Computed values

Formula; Space group; System; Functional; Remark; Result; measured
monoclinic Ba2HfNbTe6; P21/m; -; r2SCAN; -; formation energy from the elements -1.24 eV atom⁻¹; -
orthorhombic ordered MgTe0.75S0.25; Pmn21; v_S; r2SCAN+rVV10 with HSE06 band edges; further charges may be stable; "(2+/0) defect level above the top of the valence band 1.28 eV; (2+/0) defect level below the bottom of the conduction band 2.06 eV; (0/-) defect level above the top of the valence band 3.05 eV; (0/-) defect level below the bottom of the conduction band 0.28 eV"; -
orthorhombic K2SiAs2; Ibam; at T = 300 K; r2SCAN+rVV10; -; "κ_lat (a axis) 1.3 W/mK; lattice thermal conductivity along the b axis 0.98 W/mK; κ_lat (c axis) 3.0 W/mK"; -
rhombohedral LaCoH6; R-3m; -1.5% isotropic strain within the (0001) plane; LDA; -; "wavenumber of the lowest-lying optical phonon at the Brillouin zone centre (negative if imaginary) 114.4 cm^-1; ⟨ε_∞⟩ 8.812; long-wavelength index of refraction (isotropic average) 2.968; double refraction (n_e − n_o) 0.034"; -
monoclinic RbAgTc2O8; C2/m; -; HSE06; -; "calculated minimum direct energy gap 3.29 eV; calculated band-gap energy (incl. SOC) 3.22 eV"; -
Fe3Co4Ge; P4/mmm; -; r2SCAN; -; atomic volume 11.6 A^3/atom; -
orthorhombic La3AmO7; Cmcm; -; r2SCAN; -; "mean Bader atomic volume of lanthanum 18.8 Å^3; mean Bader atomic volume of americium 15.1 Å^3; mean Bader atomic volume of oxygen 15.0 Å^3"; -
orthorhombic AgMnIn2Se4; Fmm2; -; HSE06; -; calculated energy band gap 0.00 eV; -
C12H14N6O; Cc; -; r2SCAN+rVV10; -; "E_above_hull 300 meV atom⁻¹; cohesive energy (E_coh) 4.74 eV atom⁻¹; ρ_calc 1.39 g/cm^3"; -
monoclinic CrRh2Te4; C2/m; (20-1) facet, top layer Te, then Rh; r2SCAN; -; local magnetic moment of the topmost Cr atoms 3.44 μB; -
triclinic C22H28N2O4; P-1; -; r2SCAN+rVV10; -; "electron density-of-states effective mass 9.5 mₑ; effective conduction band density of states (300 K) 7.3e+20 cm^-3; E_CB2 − E_CB1 0.01 eV; hole mass 7.2 mₑ; valence-band density-of-states effective mass 8.7 mₑ; effective density of states in the valence band at 300 K 6.4e+20 cm^-3"; -
cubic Zr3Pd3Sb4; I-43d; -; r2SCAN; -; magnetic moment per atom 0.00 μ_B/atom; -
tetragonal Ag2ZnSiTe4; I-4; -; r2SCAN+rVV10; -; "average QTAIM charge of Ag 0.15 e; average QTAIM charge of Zn 0.58 e; average QTAIM charge of Si 0.90 e; average QTAIM charge of Te -0.44 e"; -
Ca2V3O8; P63; -; r2SCAN+U; -; "K/μ 4.44; speed of sound (longitudinal) 6.59 km/s; shear-wave speed c_s 2.74 km/s; average speed of sound 3.11 km/s; characteristic Debye temperature Θ 399 K; minimum lattice thermal conductivity 1.3 W/mK"; -
monoclinic Y2Ir2Al; C2/c; -; r2SCAN; -; "DOS(E_F) (with SOC) 0.56 per eV per atom; E_coh with spin-orbit coupling 5.89 eV atom⁻¹"; -
orthorhombic K3AuGe4; Pmmn; -; HSE06 + spin-orbit coupling; -; "thermopower of the undoped material at 600 K assuming DOS-proportional scattering -265 μV K⁻¹; thermopower of the undoped material at 900 K assuming DOS-proportional scattering -111 μV K⁻¹"; -
monoclinic GeOSe; P21/c; CB electrons; HSE06 + spin-orbit coupling; -; maximum PF/τ at 300 K with a Seebeck coefficient of at least 100 μV/K in magnitude 4.8 ×10¹⁰ W/(m K² s); -
tetragonal Ba3Sr5Ti8O24; P4/mmm; -; r2SCAN; -; "average QTAIM charge of Ba 1.56 e; average QTAIM charge of Sr 1.64 e; average QTAIM charge of Ti 2.33 e; average QTAIM charge of O -1.31 e"; -
rhombohedral PbTa2V2O11; R-3m; -; r2SCAN; "has imaginary modes; without LO-TO splitting"; highest optical phonon frequency at Γ 1043 cm^-1; -
amorphous Ge32As20Se28Te20; -; -; r2SCAN+rVV10; "a learned potential made the glass; its conductivities tend to be high"; "minimum thermal conductivity at 300 K (Cahill-Pohl model) 0.30 W/mK; Cahill minimum lattice thermal conductivity κ_min at high temperature 0.31 W/mK; longitudinal elastic wave speed 2.49 km/s; transverse acoustic velocity 1.38 km/s"; -
LiYBr4; C2/m; -; PET-MAD-S 1.6+D3(BJ) (machine-learned potential); without LO-TO splitting; highest optical phonon frequency at Γ 261 cm^-1; -
BaZnGe; P63/mmc; electrons; r2SCAN + spin-orbit coupling; The undoped crystal's own electrons and holes change the coefficient by 10 μV/K or more up to 10²¹ per cm³ at 300 K, up to 10²¹ at 600 K and up to 10²¹ at 900 K, and the second set's often at heavier doping and lower temperature too. Those values hang on the overlap, and on giving electrons and holes the same relaxation time. r2SCAN can close a real gap. HSE06 gives these bands no gap; "thermoelectric power at 900 K and a carrier density of 1e+18 cm⁻³ -1 μV K⁻¹; thermoelectric power at 900 K and a carrier density of 1e+20 cm⁻³ -3 μV K⁻¹; thermoelectric power at 900 K and a carrier density of 1e+21 cm⁻³ -18 μV K⁻¹"; -
orthorhombic SrDy2O4; Pnma; -; r2SCAN; -; "r2SCAN phonon thermal conductivity in the a direction at 600 K from Boltzmann transport theory 1.71 W/mK; phonon thermal conductivity along b at 600 K from r²SCAN Boltzmann transport calculations 3.63 W/mK; κ_L along c at 600 K (r2SCAN-BTE) 1.70 W/mK; Λ at κ_cum/κ_L = 0.5 (r2SCAN phonon BTE, 600 K) 11.6 nm; directionally averaged lattice thermal conductivity κ_l at 600 K for a monoisotopic composition (Peierls–Boltzmann equation, r2SCAN) 2.35 W/mK; fractional four-phonon contribution to the inverse lifetime of heat-carrying phonons at 600 K from Boltzmann transport theory at the r2SCAN level 15.2 %"; -
La3YO; Pm-3m; at 0.5 GPa; LDA; -; density of electronic states g(E) within roughly 0.2 eV on either side of the Fermi level 0.759 states/eV per atom; -
tetragonal AgCuCdSnSe4; I-4; -; PET-OMat-S (machine-learned potential); -; "wavenumber of the lowest-lying optical phonon at the Brillouin zone centre (negative if imaginary) 34.43 cm^-1; mean κ_lat (T = 300 K) 1.805 W/mK; lattice thermal conductivity κ_⊥ (normal to c) at 300 K 1.906 W/mK; c-axis phonon thermal conductivity κ_ph at T = 300 K 1.603 W/mK; isotopically pure lattice thermal conductivity κ_pure at 300 K, averaged over x, y and z 1.813 W/mK"; -
tetragonal ZrVNi2Si4; P4mm; -; revTPSS; -; calculated energy band gap 0.00 eV; -
orthorhombic Sc3Ag; Imma; -; r2SCAN; -; "imaginary part of the dielectric constant due to interband transitions at 0.5 eV 40; imaginary part of the dielectric constant due to interband transitions at 0.75 eV 44; imaginary part of the dielectric constant due to interband transitions at 1 eV 32; imaginary part of the dielectric constant due to interband transitions at 1.25 eV 28; imaginary part of the dielectric constant due to interband transitions at 1.5 eV 26; imaginary part of the dielectric constant due to interband transitions at 2 eV 16"; -
LaTe3; Cmcm; -; revTPSS; -; "sound velocity, longitudinal 3.04 km/s; transverse elastic wave velocity 1.80 km/s; characteristic Debye temperature Θ 177 K"; Debye temperature 180.4 K (single crystal, calorimetric, relaxation calorimetry)
hexagonal Zr6CuTe2; P-62m; -; r2SCAN; -; intrinsic resistivity at 300 K 59.0 μΩ cm; -
RbCuPu2Se4; Cmcm; -; r2SCAN+rVV10 shifted to the HSE06 gap; -; "calculated absorption threshold measured from the band-gap energy 0.03 eV; direct-transition absorption coefficient α(589 nm) 21 per μm; ideal solar cell efficiency for a 0.5 μm thick absorber with direct absorption only 32.4 %"; -
triclinic Au2SnF8; P-1; (01-1) facet, top layer F, then F and F; r2SCAN+rVV10; -; change in distance of the outermost F atoms from the slab midplane on relaxation -0.03 Å; -
monoclinic Cs2Ba2US6; C2/m; at T = 600 K; r2SCAN+rVV10; -; "κ_lat 0.63 W/mK; lattice thermal conductivity κ_l in the absence of isotopic disorder 0.64 W/mK; lattice thermal conductivity including grain-boundary scattering (100 nm grains) 0.56 W/mK; phonon thermal diffusivity 0.56 mm²/s; C_V 1.14 MJ/(m³ K); heat-capacity-weighted mean anharmonic linewidth relative to frequency (%) 6.4"; -